{"formula": "triclinic Nb2W", "sg": "P-1, no. 2", "case": "at the lattice parameters of WMo2", "xc": "PBEsol", "density of states within about 0.2 eV of the Fermi energy [states/eV per atom]": 0.763}
{"formula": "orthorhombic CoK2S2", "sg": "Ibam, no. 72", "xc": "r²SCAN", "magnetic transition temperature (MFA) [K]": 430, "Weiss temperature θ_W [K]": -419, "magnon bandwidth W [meV]": 82, "largest spin-wave velocity [km s⁻¹]": 38, "minimum magnon velocity v_min [km s⁻¹]": 1.8}
{"formula": "rhombohedral MnTiF6·6H2O", "sg": "R-3, no. 148", "xc": "r2SCAN+U+rVV10", "site-averaged Mn spin moment (incl. induced contributions) [Bohr magnetons]": 5}
{"formula": "rhombohedral BaGe7P12", "sg": "R-3, no. 148", "xc": "HSE06", "theoretical minimum vertical gap between the valence and conduction bands [eV]": 1.73, "theoretical fundamental gap including spin–orbit effects [eV]": 1.62, "lab value": "band gap 1.6 eV (powder, diffuse reflectance)"}
{"formula": "tetragonal GaInTe4Zn", "sg": "I-4, no. 82", "xc": "r2SCAN+D3(BJ)", "mean atomic volume [Å³ per atom]": 31.6}
{"formula": "Zn2CrS4", "sg": "Aem2", "xc": "PET-OMat-S (machine-learned potential)", "remark": "doubtful: it includes the strain energy of another functional's geometry", "formation energy from the elements [eV atom⁻¹]": -0.42}
{"formula": "cubic CoRuVZn", "sg": "F-43m, no. 216", "xc": "r²SCAN", "interband ε_2 at 0.5 eV": 45, "interband ε_2 at 0.75 eV": 37, "interband ε_2 at 1 eV": 36, "interband ε_2 at 1.25 eV": 41, "interband ε_2 at 1.5 eV": 39, "interband ε_2 at 2 eV": 48}
{"formula": "tetragonal F7K3Mg2", "sg": "I4/mmm, no. 139", "case": "(001)-plane biaxial strain: -2%", "xc": "PET-OMAD-S (machine-learned potential)", "mean atomic volume [Å³ per atom]": 13.5}
{"formula": "In3.833Sc2.167WO12", "sg": "R-3, no. 148", "case": "random substitutional alloy", "xc": "r²SCAN", "mean atomic volume [Å³ per atom]": 12.0}
{"formula": "triclinic Ge8N32PbSi7Zn16", "sg": "P1, no. 1", "xc": "r2SCANh", "theoretical energy band gap [eV]": 3.33}
{"formula": "monoclinic calcium orthotellurate", "sg": "P21/c, no. 14", "xc": "r²SCAN", "κ_L along a at 300 K (BTE, r2SCAN) [W/(m K)]": 3.23, "lattice thermal conductivity along the b axis at 300 K (BTE, r2SCAN) [W/(m K)]": 3.41, "lattice contribution to the c-axis thermal conductivity at 300 K from Boltzmann transport theory at the r2SCAN level [W/(m K)]": 3.42, "phonon mean free path at 50% cumulative lattice thermal conductivity at 300 K (BTE, r2SCAN) [nm]": 26.2, "direction-averaged phonon thermal conductivity of the isotopically pure crystal at 300 K from the Boltzmann transport equation with r2SCAN [W/(m K)]": 3.30, "four-phonon contribution to the total scattering rate of heat-carrying phonons at 300 K (BTE, r2SCAN) [%]": 16.4}
{"formula": "rhombohedral Co4FeLa3O15Sr2", "sg": "R3m, no. 160", "xc": "r2SCAN+U", "iron 3d occupation number per atom": 5.6, "centre of gravity of the occupied Fe 3d states with respect to the Fermi energy [eV]": -6.15, "oxygen 2p occupation number per atom": 5.0, "centre of gravity of the occupied O 2p states with respect to the Fermi energy [eV]": -2.91}
{"formula": "low quartz (silica)", "case": "pair made of hafnium at the silicon position and gallium at the silicon position", "xc": "HSE06", "remark": "Ga_Si–Hf_Si(+1) has rearranged away from the named sites; the host may rearrange around Ga_Si–Hf_Si(+1); shallow levels aren't counted", "highest stable charge state q_max [e]": 1}
{"formula": "monoclinic Al3AsS3", "sg": "Cm, no. 8", "xc": "sX-LDA", "theoretical direct band gap [eV]": 1.878, "median photon energy hν for optical transitions [eV]": 6.421}
{"formula": "monoclinic CuF8Sb2", "sg": "C2/m, no. 12", "xc": "r2SCAN+rVV10", "electron effective mass m_e* at 4° from c [m₀]": 12, "effective mass of electrons along the crystallographic b axis [m₀]": 17, "effective mass of conduction electrons along a direction inclined 4° to the reciprocal lattice vector a* [m₀]": 36}
{"formula": "orthorhombic Ba8CaMg2", "sg": "Immm, no. 71", "xc": "r²SCAN", "rigidity modulus [GPa]": 5.2, "tensile modulus [GPa]": 13.4, "transverse contraction ratio": 0.28, "D_calc [g/cm^3]": 3.34, "bulk modulus B [GPa]": 10.1, "universal elastic anisotropy index": 1.1}
{"formula": "rhombohedral ordered In1.5Ga0.5Se3", "sg": "R3, no. 146", "xc": "r²SCAN", "density of states within about 0.2 eV of the Fermi energy [states/eV per atom]": 0.129}
{"formula": "monoclinic InLa4Y", "sg": "P21/m, no. 11", "xc": "r²SCAN", "first-neighbor distance r(La–La) [Å]": 3.31, "nearest-neighbour Y–In distance [Å]": 3.38}
{"formula": "hexagonal ordered Ta0.5Nb0.5Se2", "sg": "P-6m2, no. 187", "xc": "r2SCAN+rVV10", "theoretical energy band gap [eV]": 0.00}
{"formula": "orthorhombic Br2ClLi3", "sg": "Imm2, no. 44", "xc": "HSE06+BSE", "lowest direct exciton binding energy [eV]": 0.850, "photon energy of the first optically allowed exciton resonance [eV]": 5.473, "index of refraction n at a wavelength of 589 nm accounting for electron-hole attraction": 1.816}
{"formula": "orthorhombic magnesium selenate", "sg": "Cmcm, no. 63", "case": "lithium at the magnesium position", "xc": "r2SCAN with HSE06 band edges", "remark": "further charges may be stable", "unpaired-spin count for q = 0": 1, "unpaired-spin count for q = -1": 0.00}
{"formula": "wollastonite (CaSiO3)", "sg": "P-1", "case": "Er on Ca's site, site 2i at 0.03 0.25 0.01, in the growth that favours it most", "xc": "r2SCAN with HSE06 band edges", "formation energy in the +1 charge state with the Fermi level at the valence band maximum [eV]": -4.08, "formation energy in the -1 charge state with the Fermi level at the valence band maximum [eV]": 8.10}
{"formula": "velikite (Cu2HgS4Sn)", "case": "under uniaxial strain of -1.6% in the [100] direction", "xc": "MACE-MPA-0 (machine-learned potential)", "remark": "without LO-TO splitting", "highest-frequency Γ mode without LO–TO splitting [cm^-1]": 317}
{"formula": "hexagonal C2InTeZr4", "sg": "P-6m2, no. 187", "xc": "r²SCAN", "EFG V_zz (In) [×10²¹ V/m²]": -27.9, "asymmetry parameter of the electric field gradient at In": 0.00, "magnitude of C_Q(In) [MHz]": 520, "highest ν_NQR(In) [MHz]": 86.7, "EFG V_zz (C) [×10²¹ V/m²]": 0.17, "asymmetry parameter of the electric field gradient at C": 0.00}
{"formula": "B8 beryllium selenide", "case": "under 2 GPa", "xc": "PBEsol", "directionally averaged hole effective mass (harmonic mean) [m₀]": 0.386}
{"formula": "Ca5Sn2As6", "sg": "Pbam", "case": "interstitial H, in the growth that favours it most", "xc": "r2SCAN+rVV10 with HSE06 band edges", "formation energy in the +1 charge state with the Fermi level at the valence band maximum [eV]": 0.75, "formation energy in the -1 charge state with the Fermi level at the valence band maximum [eV]": 2.13}
{"formula": "hexagonal Al3Sc5Y", "sg": "P63/mcm, no. 193", "xc": "r²SCAN", "magnetic transition temperature (MFA) [K]": 131, "Weiss temperature θ_W [K]": 131, "magnon bandwidth W [meV]": 127}
{"formula": "orthorhombic O7SnTi2Zn2", "sg": "Cmcm, no. 63", "xc": "r2SCAN with spin–orbit coupling", "r2SCAN E_g w/ SOC [eV]": 2.79}
{"formula": "hexagonal Al3RhZr2", "sg": "P63/mmc, no. 194", "xc": "r²SCAN", "average volume of zirconium atoms by Bader partitioning [Å3]": 16.2, "average volume of rhodium atoms by Bader partitioning [Å3]": 29.5, "average volume of aluminum atoms by Bader partitioning [Å3]": 13.6}
{"formula": "hexagonal Ti2GaC (0001)/orthorhombic BaAg2 (011), coincidence cell 2", "xc": "r2SCAN+rVV10", "work of separation (WoS) [J m⁻²]": 2.06, "shortest interatomic distance across the interface [Å]": 2.64, "Φ(Ti2GaC) − Φ(BaAg2) [eV]": 2.50}
{"formula": "orthorhombic trinickel boride", "sg": "Cmcm, no. 63", "xc": "r²SCAN", "volume-normalised absorption cross-section of a small spherical particle in water over 400–700 nm [μm²/μm³]": 22, "volume-normalised absorption cross-section of a small spherical particle in water over 700–1350 nm [μm²/μm³]": 4.3}
{"formula": "tetragonal Co2PdRh", "sg": "P4/mmm, no. 123", "xc": "r²SCAN", "theoretical energy band gap [eV]": 0.00}